DFT results

## RaSr3Cl8 (I4/mmm)
r²SCAN+rVV10 results
average QTAIM charge of Ra: 1.65 e
average QTAIM charge of Sr: 1.66 e
average QTAIM charge of Cl: -0.83 e

## magnesium metagermanate (P2_1/m), under biaxial strain of +3.6% in the (001) plane, other dimensions fixed
HSE06+D3 results
computed minimum direct band gap: 5.070 eV
ΔE vs. the undeformed cell: 25.70 meV per atom
mean biaxial stress (tension positive): 9.160 GPa
observed: unstrained MgGeO3 (Pbca): optical gap 5.68 eV (polycrystal, 295 K, diffuse reflectance)

## Ta2RhB2 (P4/mbm)
r²SCAN results
CIE L*: 75
CIELAB a*: 0.00
colour coordinate b*: 1
C*ab: 1

## La3AlO6 (Cmc2_1), at a temperature of 300 K
r²SCAN results
a-axis phonon thermal conductivity κph: 2.9 W/m-K
κ_lat (b axis): 2.3 W/m-K
lattice thermal conductivity along the c axis: 4.1 W/m-K

## molybdenum sulfide selenide (P-6m2)
r²SCAN+rVV10 shifted to the HSE06 gap results
n(0): 3.58
electronic dielectric constant: 12.8
refractive index at 589 nm: 4.63
long-wavelength birefringence: 0.791
589 nm birefringence: 1.762
direct absorption onset at α = 1 μm⁻¹: 1.83 eV

## Sr2CeS4 (Pbam)
r²SCAN+rVV10 results
second-order elastic constant C11: 98.2 GPa
second-order elastic constant C12: 35.7 GPa
second-order elastic constant C13: 38.3 GPa
second-order elastic constant C22: 66.3 GPa
second-order elastic constant C23: 41.4 GPa
second-order elastic constant C33: 100 GPa

## Zn4STe3 (Amm2)
HSE06 results
remark: without LO-TO splitting
ω_max(Γ): 261 1/cm

## 3R-zirconium dichloride
r²SCAN+rVV10 and r²SCAN results
αe: 0.097
polaron binding energy E_pol (electron): 3.4 meV
polaron mass for electrons: 0.82 m0
dimensionless Fröhlich hole–phonon coupling constant: 0.118
hole polaron binding energy: 4.4 meV
hole polaron effective mass: 0.74 m0

## La4BiSb2P (P2/m)
r²SCAN+rVV10 results
3p-projected local density of states at the Fermi level per eV per phosphorus atom: 0.035

## Co3InSnS2 (R-3m), Sn vacancy, in the growth that favours it most
r²SCAN with HSE06 band edges results
defect formation energy of the +1 charge state for EF at the valence band edge: 2.30 eV
defect formation energy of the 0 charge state for EF at the valence band edge: 2.65 eV
defect formation energy of the -1 charge state for EF at the valence band edge: 3.05 eV
defect formation energy of the -3 charge state for EF at the valence band edge: 4.77 eV
defect formation energy of the -4 charge state for EF at the valence band edge: 5.68 eV

## Au2Se (P4/nmm), at a temperature of 300 K
r²SCAN+rVV10 results
lattice thermal conductivity: 1.4 W/m-K
phonon thermal conductivity of the isotopically pure crystal: 1.5 W/m-K
polycrystalline lattice thermal conductivity (100 nm grain size): 1.2 W/m-K
lattice heat diffusivity: 0.86 mm²/s
isochoric heat capacity per unit volume: 1.68 MJ/(m³ K)
specific-heat-weighted anharmonic phonon linewidth in percent of frequency: 5.6

## BaYCuTe2Se (Cmcm), substitutional potassium on the barium site, optimal growth conditions for forming the defect
r²SCAN+rVV10 with HSE06 band edges results
E_form (EF at midgap): 0.06 eV

## Cu2HgSnSeS3 (Cm)
HSE06 with spin–orbit coupling results
undoped conductivity σ divided by scattering time τ at 600 K: 0.011 ×10¹⁸ per Ω m s
undoped conductivity σ divided by scattering time τ at 900 K: 0.15 ×10¹⁸ per Ω m s

## MgAg2Zn (I-4m2)
r²SCAN results
CIE L*: 88
CIELAB a*: 4
colour coordinate b*: -4
C*ab: 6

## BaCoPaO5 (C2/c)
r²SCAN+U results
conduction-band effective mass: 39.00 m0

## CaNb2O3(PO4)2 (C2/c), electron carriers
r²SCAN with spin–orbit coupling results
Seebeck coefficient at 300 K and a carrier concentration of 1e+18 cm⁻³: -680 μV K⁻¹
Seebeck coefficient at 300 K and a carrier concentration of 1e+19 cm⁻³: -481 μV K⁻¹
Seebeck coefficient at 300 K and a carrier concentration of 1e+20 cm⁻³: -284 μV K⁻¹
Seebeck coefficient at 300 K and a carrier concentration of 1e+21 cm⁻³: -96 μV K⁻¹

## NbSn3S2Se6 (P3m1)
r²SCAN+D3(BJ) results
lowest zone-center optical phonon frequency (negative if imaginary): -80.59 1/cm

## CaWSe4 (I41/a)
PET-MAD-S 1.6 (machine-learned potential) results
compression modulus: 38 GPa

## Cs2MnF2Cl4 (I4/mmm), neutral interstitial hydrogen, 36 atoms per supercell
r²SCAN+rVV10 results
net spin magnetization integrated over the cell: 13 Bohr magnetons
max. atomic spin moment ms: 2.759 Bohr magnetons

## AlPGeS (P3m1)
r²SCAN+rVV10 results
conduction-band effective mass: 0.49 m0

## Dy5NiPb3 (P6_3/mcm)
r²SCAN results
DOS at EF with SOC: 0.78 per eV per atom

## Y3RuSn3Ge2 (P-62m), +1.5% [1-100] uniaxial strain
r²SCAN+rVV10 results
D(E) averaged from about 0.2 eV below to about 0.2 eV above EF: 0.477 states/eV per atom
ΔE vs. the undeformed cell: -1.688 meV per atom
uniaxial stress σ (positive in tension): -0.881 GPa

## CdPt5P (P4/mmm)
r²SCAN results
D(E) averaged from about 0.2 eV below to about 0.2 eV above EF: 0.398 states/eV per atom

## NaVSi2O6 (C2/c)
MS2 results
effective isotropic shear modulus μ: 70.9 GPa
E (polycrystalline average): 179 GPa
orientation-averaged Poisson's ratio: 0.263
elastic constant C11: 217 GPa
elastic constant C12: 91.9 GPa
elastic constant C13: 59.0 GPa